Calculated properties

crystal	space group	functional	volume [Å³ per atom]	experimental value
monoclinic Hf2Zr2C3	C2/m	DFT-r2SCAN	14.7	-
cubic Mn12In4B3	Im-3m	DFT-r2SCAN	14.8	-
cubic iron diselenide	Pa-3	DFT-r2SCAN	16.0	FeSe2 (Pnnm): volume = 16.61 Å³/atom (diffraction)
orthorhombic HfTa5W6	Immm	DFT-r2SCAN	17.0	-
tetragonal NbMnNi14	P4/mmm	DFT-r2SCAN	11.1	-
tetragonal CaPd2SiP	I4mm	DFT-r2SCAN	16.9	-
Na2Te5	C2/m	PET-OMat-S (machine-learned potential)	34.0	-
GaIn3As2PSb	Cm	DFT (LDA)	26.7	-
triclinic MnVO3	P-1	r2SCAN+U	10.6	-
rhombohedral ordered Mg0.4Zn0.6	R-3m	DFT-PBEsol	17.3	-
monoclinic TlBaClF4	C2/m	DFT-r2SCAN	24.6	-
monoclinic C6H6AsBrO3	P2_1/c	r2SCAN+rVV10	11.2	volume = 11.80 Å³/atom (200 K, diffraction)
orthorhombic cadmium tin arsenide	Ama2	MACE-MPA-0 (machine-learned potential)	29.7	-
rhombohedral Ga5PN3Sb	R3m	PET-OMAD-S (machine-learned potential)	15.8	-
tetragonal Li3PuO4	I4/mmm	DFT-PBEsol	10.0	-
Li2CaMgBr6	R3	DFT-HSE06	26.2	-